DFT results

Co2Al3 (I4/mmm, #139) was studied in DFT-PBEsol, where its magnetic moment equals 0.2 μ_B/atom. Co2TiGa (Fm-3m) was studied in r2SCAN+D4 (remark: in its own antiferromagnetic order), where its magnetic moment equals 0.0 μ_B/atom. Experiment gives Co2TiGa (Fm-3m) a saturation moment per atom of 0.188 μB (at 4.2 or 5 K). NaCl-type CrTe was studied in r2SCAN+rVV10, where its magnetic moment equals 2.0 μ_B/atom. Experimentally, CrTe (NiAs type, P63/mmc) has a saturation moment per atom of 1.15 μB. Within DFT-r2SCAN, Co2IrPt3 (Cmmm, #65) is found to have a magnetic moment of 1.0 μ_B/atom. Within HSEsol, ordered Cd0.5Zn0.5Te (I-42d, #122) is found to have a magnetic moment of 0.0 μ_B/atom. Within DFT-r2SCAN, Np2Ni2In (P4/mbm, #127) is found to have a magnetic moment of 0.0 μ_B/atom. NaGdCoWO6 (P21, #4) was studied in r2SCAN+U, where its magnetic moment equals 0.0 μ_B/atom. Al2V4O9 (C2/c, #15) was studied in r2SCAN+U, where its magnetic moment equals 0.0 μ_B/atom. CsRbNiO2 (Cmcm, #63) was studied in BEEF-vdW, where its magnetic moment equals 0.4 μ_B/atom. Within DFT-r2SCAN, GdAlO2 (R-3m) (remark: the magnetic order is undecided) is found to have a magnetic moment of 0.0 μ_B/atom. Zr2IrSn (P21/m, #11) was studied in DFT-r2SCAN, where its magnetic moment equals 0.0 μ_B/atom. Within DFT-r2SCAN, Fe4Ga2O9 (P-3c1, #165) is found to have a magnetic moment of 0.0 μ_B/atom. Within DFT-r2SCAN, Ca2Ru2Al2B (P4/mmm, #123) is found to have a magnetic moment of 0.0 μ_B/atom. K2AgCl3F (Immm, #71) was studied in r2SCAN+rVV10, where its magnetic moment equals 0.0 μ_B/atom. Within DFT-r2SCAN, PdTiTeO6 (P-31c, #163) is found to have a magnetic moment of 0.0 μ_B/atom. Within r2SCAN+SOC, Ge2NiCl6 (P-3, #147) is found to have a magnetic moment of 0.2 μ_B/atom. Within r2SCAN+rVV10, Ag2ZnIn2S5 (Cm, #8) is found to have a magnetic moment of 0.0 μ_B/atom. Within DFT-r2SCAN, YCoNi (Imma, #74) is found to have a magnetic moment of 0.0 μ_B/atom. Within DFT-r2SCAN, Ba2V2Se5 (P-1, #2) (remark: the magnetic order is undecided) is found to have a magnetic moment of 0.4 μ_B/atom. Within DFT (LDA), Co4AgSb12 (Im-3) is found to have a magnetic moment of 0.0 μ_B/atom. Within DFT-PBEsol, MgAl2O4 spinel (Fd-3m, #227) is found to have a magnetic moment of 0.0 μ_B/atom. Within DFT-r2SCAN, Cu3MoS4 (P-43m, #215) is found to have a magnetic moment of 0.1 μ_B/atom. FeCrV2O8 (C2/m, #12) was studied in r2SCAN+U, where its magnetic moment equals 0.0 μ_B/atom. Within DFT-r2SCAN, Y3Sc4Ga4 (Immm, #71) is found to have a magnetic moment of 0.0 μ_B/atom. Ag2InF6 (P42/mnm, #136) was studied in DFT-r2SCAN, where its magnetic moment equals 0.1 μ_B/atom. Within r2SCAN+rVV10, Si3S7 (P-1, #2) is found to have a magnetic moment of 0.0 μ_B/atom. Within DFT-r2SCAN, W9N (Amm2, #38) is found to have a magnetic moment of 0.0 μ_B/atom. Sc3HfAg2 (P4/mmm, #123) was studied in DFT-r2SCAN, where its magnetic moment equals 0.0 μ_B/atom. V7Fe6 (R-3m, #166) was studied in DFT-r2SCAN, where its magnetic moment equals 0.7 μ_B/atom. Within DFT-PBEsol, TiAu3 (R-3m, #166) is found to have a magnetic moment of 0.4 μ_B/atom. hexagonal FeGe (P6/mmm) was studied in AM05, where its magnetic moment equals 0.6 μ_B/atom. Measurements on FeGe (cubic B20, P213) find a saturation moment per atom of 0.5 μB. TiFe2Pd9 (P4/mmm) was studied in DFT-r2SCAN, where its magnetic moment equals 0.8 μ_B/atom.